First-principles data

crystal	symmetry	case	theory	V/N [Å3/atom]	measured
ScTi2Pt3	P2/m	-	DFT (r2SCAN)	16	-
K3ZnH5	I4/mcm, no. 140	-	DFT (r2SCAN)	17	volume 17.83 Å³/atom (diffraction)
Li2SiO3 (lithium metasilicate)	Cmc2_1, no. 36	-	DFT (r2SCAN)	10	volume 9.83 Å³/atom (298 K, diffraction)
fingerite (Cu11V6O26)	-	-	r2SCAN+U	11	volume 11.49 Å³/atom (diffraction)
Sc3AlGeO8	Cm, no. 8	-	r2SCAN+rVV10	11	-
NaAl2TaN4	R-3m	-	DFT (r2SCAN)	11	-
RuYF6	R-3m, no. 166	-	SevenNet-0 (machine-learned potential)	12	-
KLi2Bi	Pmmn, no. 59	-	optB88-vdW	30	-
In2O3 (indium oxide)	C2/m, no. 12	-	DFT (r2SCAN)	12	In2O3 (R-3c): volume 12.61 Å³/atom (diffraction)
CsRhMo2O8	C2/m, no. 12	-	DFT (r2SCAN)	18	-
SrMgAu2Ga2	P-3m1, no. 164	-	r2SCAN+SOC	21	-
InBF4 (indium(I) tetrafluoroborate)	I-42m, no. 121	-	DFT (PBEsol)	17	InBF4 (Pnma): volume 16.09 Å³/atom (diffraction)
C12H12S4	P2_1/c, no. 14	P = 1 GPa	r2SCAN+D3(BJ)-ATM	10	C12H12S4 (P21/c) at ambient pressure: volume 10.66 Å³/atom (296 K, diffraction)
Mo2CuAl5	P4/mmm, no. 123	-	DFT (r2SCAN)	14	-
Hf2SSe2Te	P3m1, no. 156	-	HSE06+D3(BJ)	24	-
alpha-NaFeO2-type SrHfN2	-	under biaxial strain of +1% in the (0001) plane	DFT (r2SCAN)	14	-